Calculated properties

Formula; Symmetry; System; Functional; Remark; Result; measured
Mg3N2; P63/mmc; -; r2SCAN shifted to the HSE06 gap; -; "calculated optical absorption onset relative to Eg 0.05 eV; direct absorption edge (α = 10 μm⁻¹) 3.59 eV; absorption coefficient at 589 nm from direct transitions 0.00 per μm; theoretical maximum power conversion efficiency of a 0.5 μm thick solar cell from direct absorption 10.7 %"; -
Au4BiSb; F-43m; -; r2SCAN; -; "Bi-site Vzz 0.00 ×10²¹ V/m²; Sb-site Vzz 0.00 ×10²¹ V/m²"; -
BiAlRhO₆; P3̄1c, trigonal; at 600 K; r2SCAN; -; "cubic anharmonic force as a percentage of the harmonic force at classical thermal displacements 20; Γ_4ph as a percentage of Γ_total for heat-carrying phonons 6; off-diagonal contribution to lattice thermal conductivity in percent 8"; -
K₂NiVS₄; Fddd, orthorhombic; -; r2SCAN+rVV10; -; "mean Bader effective charge QB of K 0.84 e; mean Bader effective charge QB of Ni 0.51 e; mean Bader effective charge QB of V 1.53 e; mean Bader effective charge QB of S -0.93 e"; -
Mn5Ir; Cmmm; -; r2SCAN; -; "single-crystal elastic constant C11 178 GPa; single-crystal elastic constant C12 93.3 GPa; single-crystal elastic constant C13 55.7 GPa; single-crystal elastic constant C22 176 GPa; single-crystal elastic constant C23 80.7 GPa; single-crystal elastic constant C33 164 GPa"; -
La3Rh2(CN)2N; I4/mmm; -; r2SCAN; -; "Rh-site Vzz 5.49 ×10²¹ V/m²; quadrupole asymmetry parameter for rhodium 0.00; C-site Vzz -2.06 ×10²¹ V/m²; quadrupole asymmetry parameter for carbon 0.00"; -
VCl₃; R3̄c, rhombohedral; -; HSE06; doubtful; calculated energy band gap 1.89 eV; VCl3 (R-3): band gap = 2.08 eV (film, 1 layer, 4.3 K, scanning tunnelling spectroscopy)
Ta₄Mo₃Fe; Pmmm, orthorhombic; -; r2SCAN; -; bulk resistivity times mean free path along the axis where the product is largest 23.7 ×10⁻¹⁶ Ω m²; -
C11b MoSi₂; -; -; r2SCAN+D4; -; bulk modulus B 225 GPa; bulk modulus = 193.5 GPa (tetragonal, sample density 6.041 g/cm3, about 97% dense)
W2AlC; P63/mmc; -; HSE06; -; bulk modulus B 231 GPa; -
LaCuSb2; P4/nmm; -; PET-MAD-S 1.6 (machine-learned potential); without LO-TO splitting; highest optical phonon frequency at Γ 162 1/cm; -
MnNiCu₂ (100) surface; I4/mmm, tetragonal; 3.5 Å film; PBEsol+DMFT; -; "largest persistent d-electron local moment in the paramagnet 3.903 Bohr magnetons; largest instantaneous d-electron local moment 3.979 Bohr magnetons"; -
Cs₂LiFe(CN)₆; Fm3̄m, cubic; -; r2SCAN; has imaginary modes; "largest imaginary phonon frequency -40 1/cm; highest phonon frequency ω_max 2196 1/cm"; -
SrSc₂S₄ (100) surface; Pnma, orthorhombic; Sr termination above S; r2SCAN; -; surface energy per unit area 0.70 J/m^2; -
C15 Laves phase CeMg₂; Fd3̄m, cubic; -; r2SCAN; -; calculated density 3.78 g/cm3; density = 3.907 g/cm³
Sr₃GeO₅; P4/ncc, tetragonal; Sr monovacancy, site 8f at 0.06 0.94 0.25; r2SCAN with HSE06 band edges; -; "acceptor ionization energy (0/−) 0.13 eV; trap depth Ec − Et (0/−) 4.50 eV; trap level Et − Ev (−/2−) 1.31 eV; trap depth Ec − Et (−/2−) 3.31 eV"; -
Hf2CoSi2; C2/m; -; PBEsol; -; calculated energy band gap 0.00 eV; -
monoclinic As₂Te₃; -; -; r2SCAN0, Reuss's bound, as under hydrostatic pressure; -; bulk modulus B 12 GPa; bulk modulus = 24 GPa (powder, high-pressure X-ray diffraction)
C₁₇H₁₅ClO; P1̄, triclinic; -; r2SCAN+rVV10; -; "energy above the ground-state hull 170 meV/atom; cohesive energy (E_coh) 5.09 eV/atom; calculated density 1.41 g/cm3"; -
Ag₈In (301) surface; I4/mmm, tetragonal; Ag₈In termination above Ag₈In; r2SCAN; -; WF 4.45 eV; -
MgScGa; P63/mmc; -; LDA; doubtful: it includes the strain energy of another functional's geometry; ΔEf -0.48 eV/atom; -
Ca₂PtO₄ (010) surface; Pbam, orthorhombic; Ca termination above O, from the bulk band edges; r2SCAN; -; surface ionization potential 3.92 eV; -
Ga2Al3As5; I-4m2; -; r2SCAN; -; "lowest q = 0 optical phonon frequency ν_opt (minus sign if imaginary) 65.31 1/cm; lattice thermal conductivity (κxx + κyy + κzz)/3 at 300 K 38.44 W/(m·K); in-plane (⊥ c) lattice thermal conductivity at 300 K 44.72 W/(m·K); directionally averaged lattice thermal conductivity at 300 K without isotope scattering 39.01 W/(m·K)"; -
Cd2Zn2S3Se; Cmm2; +3.6% uniaxial strain along [010]; r2SCAN; -; "lowest q = 0 optical phonon frequency ν_opt (minus sign if imaginary) 53.85 1/cm; one-third of the trace of the high-frequency dielectric tensor 5.771; directionally averaged long-wavelength refractive index 2.402"; -
Ca₄Pd₂Ag₃; P3̄m1, trigonal; -; r2SCAN; -; "L* value 86; CIELAB red-green coordinate a* -5; CIE b* 16; C* value in CIELAB color space 17"; -
orthorhombic YF₃(111)/cubic CdTe(110); -; -; r2SCAN+rVV10 with HSE06 band edges; -; "VBM of YF₃ relative to CdTe -5.59 eV; CBM of YF₃ relative to CdTe 3.43 eV"; -
RbPuF₆; R3̄, rhombohedral; -; r2SCAN; -; "splitting between the top valence band and the next same-spin band 0.00 eV; ΔE to VB top of opposite spin 1.43 eV"; -
CaBe2Ge2-type LaPt₂Ge₂; -; -; LDA+SOC; -; electronic density of states near the Fermi level (within about 0.2 eV) 0.557 states/eV per atom; -
CrSiAsO; Pmc2₁, orthorhombic; at 300 K; r2SCAN; -; "ω at 50% κph accumulation (100 nm grains) 76 1/cm; ω at 90% κph accumulation (100 nm grains) 197 1/cm"; -
HfTi₂B₄; Immm, orthorhombic; -; r2SCAN; -; "single-crystal elastic constant C11 585 GPa; single-crystal elastic constant C12 101 GPa; single-crystal elastic constant C13 54.6 GPa; single-crystal elastic constant C22 445 GPa; single-crystal elastic constant C23 113 GPa; single-crystal elastic constant C33 514 GPa"; -
Ta₃As₂Se; P6̄2m, hexagonal; -; r2SCAN+rVV10; -; bulk modulus B 185 GPa; -
Ti5ZnGa3; P63/mcm; (10-10) surface; r2SCAN; -; surface energy per unit area 1.82 J/m^2; -